Simulation summary

SnHgCa (P6₃mc, hexagonal) was studied in r2SCAN+SOC (remark: The undoped crystal's own electrons and holes change the coefficient by 10 μV/K or more up to 10²⁰ per cm³ at 300 K, up to 10²⁰ at 600 K and up to 10²⁰ at 900 K, and the second set's often at heavier doping and lower temperature too. Those values, of which some even have their sign reversed, hang on the overlap, and on giving electrons and holes the same relaxation time. r2SCAN can close a real gap. HSE06 gives these bands no gap), where its undoped conductivity over relaxation time (a, 300 K) equals 49 ×10¹⁸ per Ω m s, its undoped conductivity over relaxation time (a, 600 K) equals 56 ×10¹⁸ per Ω m s, its undoped conductivity over relaxation time (a, 900 K) equals 63 ×10¹⁸ per Ω m s, its undoped conductivity over relaxation time (c, 300 K) equals 21 ×10¹⁸ per Ω m s, its undoped conductivity over relaxation time (c, 600 K) equals 25 ×10¹⁸ per Ω m s and its undoped conductivity over relaxation time (c, 900 K) equals 31 ×10¹⁸ per Ω m s.
KHgSb (P63/mmc) was studied in r2SCAN+SOC (remark: The undoped crystal's own electrons and holes change the coefficient by 10 μV/K or more up to 10¹⁸ per cm³ at 300 K, up to 10²⁰ at 600 K and up to 10²⁰ at 900 K, and the second set's often at heavier doping and lower temperature too. Those values, of which some even have their sign reversed, hang on the gap, and on giving electrons and holes the same relaxation time. r2SCAN usually makes a gap too narrow. HSE06 gives these bands a gap of 0.29 eV), where its undoped conductivity over relaxation time (a, 300 K) equals 0.21 ×10¹⁸ per Ω m s, its undoped conductivity over relaxation time (a, 600 K) equals 2.4 ×10¹⁸ per Ω m s, its undoped conductivity over relaxation time (a, 900 K) equals 6.8 ×10¹⁸ per Ω m s, its undoped conductivity over relaxation time (c, 300 K) equals 0.0099 ×10¹⁸ per Ω m s, its undoped conductivity over relaxation time (c, 600 K) equals 0.095 ×10¹⁸ per Ω m s and its undoped conductivity over relaxation time (c, 900 K) equals 0.21 ×10¹⁸ per Ω m s.
Pd4AuIn (C2/m) was studied in DFT-r2SCAN, where its shear modulus equals 44.3 GPa, its Young's modulus equals 122 GPa, its Poisson ratio equals 0.38, its density equals 12.7 g/cm³, its hydrostatic bulk modulus equals 164 GPa and its universal anisotropy index equals 1.3.
Cs2LiVS4 (Fddd) was studied in r2SCAN+rVV10, where its rms displacement along one axis at 298 K (Cs) equals 0.179 Å, its rms displacement along one axis at 298 K (Li) equals 0.172 Å, its rms displacement along one axis at 298 K (V) equals 0.129 Å and its rms displacement along one axis at 298 K (S) equals 0.157 Å.
the Ag₂CeGe₂(101) surface (I4/mmm, tetragonal) (a half layer of Ce termination above Ag) was studied in DFT-r2SCAN, where its work function equals 2.6 eV.
AlB2-type CrB2 (P6/mmm) was studied in DFT-PBEsol, where its volume equals 7 Å³ per atom. In the lab, CrB2 (P6/mmm) shows a volume of 7.82 Å³/atom (diffraction).
PbNa₅O₄ (Pmmn, orthorhombic) was studied in DFT-r2SCAN, where its electrons per atom (filled shells, Pb 6s) equals 1.3, its band centre from the valence band top (filled shells, Pb 6s) equals -7.49 eV, its electrons per atom (filled shells, Pb 6p) equals 1.2, its band centre from the valence band top (filled shells, Pb 6p) equals -3.74 eV, its electrons per atom (filled shells, O 2p) equals 5.2 and its band centre from the valence band top (filled shells, O 2p) equals -2.70 eV.
Sc5In3N8 (R-3m) was studied in PET-MAD-S 1.6 (machine-learned potential), where its bulk modulus equals 193 GPa.
Al₂AgTi (P4mm, tetragonal) was studied in DFT-r2SCAN, where its bulk modulus equals 109 GPa.
Hole-type charge carriers in TaSbO₄ (Pnna, orthorhombic) was studied in HSE06+SOC, where its Seebeck coefficient at 900 K (doping 1e+18 per cm³) equals 790 μV/K, its Seebeck coefficient at 900 K (doping 1e+19 per cm³) equals 592 μV/K, its Seebeck coefficient at 900 K (doping 1e+20 per cm³) equals 393 μV/K and its Seebeck coefficient at 900 K (doping 1e+21 per cm³) equals 193 μV/K.
largely disordered Ni₃Pb in contact with a-ZrO₂, interfacial oxygen 7 nm⁻² was studied in r2SCAN with HSE06 band edges (remark: a learned potential made the glass; doubtful), where its hole barrier equals 2.855 eV.
AlFe₃ (Fm3̄m, cubic) (+2% biaxial strain in the (001) plane) was studied in DFT-r2SCAN (remark: without LO-TO splitting), where its top optical phonon equals 369 cm⁻¹.
GaSc₃O₆ (R3̄, rhombohedral) was studied in r2SCAN's bands fitted to HSE06's (with spin-orbit coupling), where its band gap of the bands used, in HSE06 with spin-orbit coupling equals 6.26 eV.
Zr₂Nb (P6/mmm, hexagonal) was studied in r2SCAN+D3(BJ)-ATM, where its volume equals 21 Å³ per atom.
C₂₄H₂₇N₃O₈SZn (P1, triclinic) was studied in DFT-HSE06, where its calculated band gap equals 3.5 eV.
Within DFT-HSE06, GaAlCo₆Si₄ (P6/mmm, hexagonal) (remark: doubtful) is found to have a volume of 13 Å³ per atom.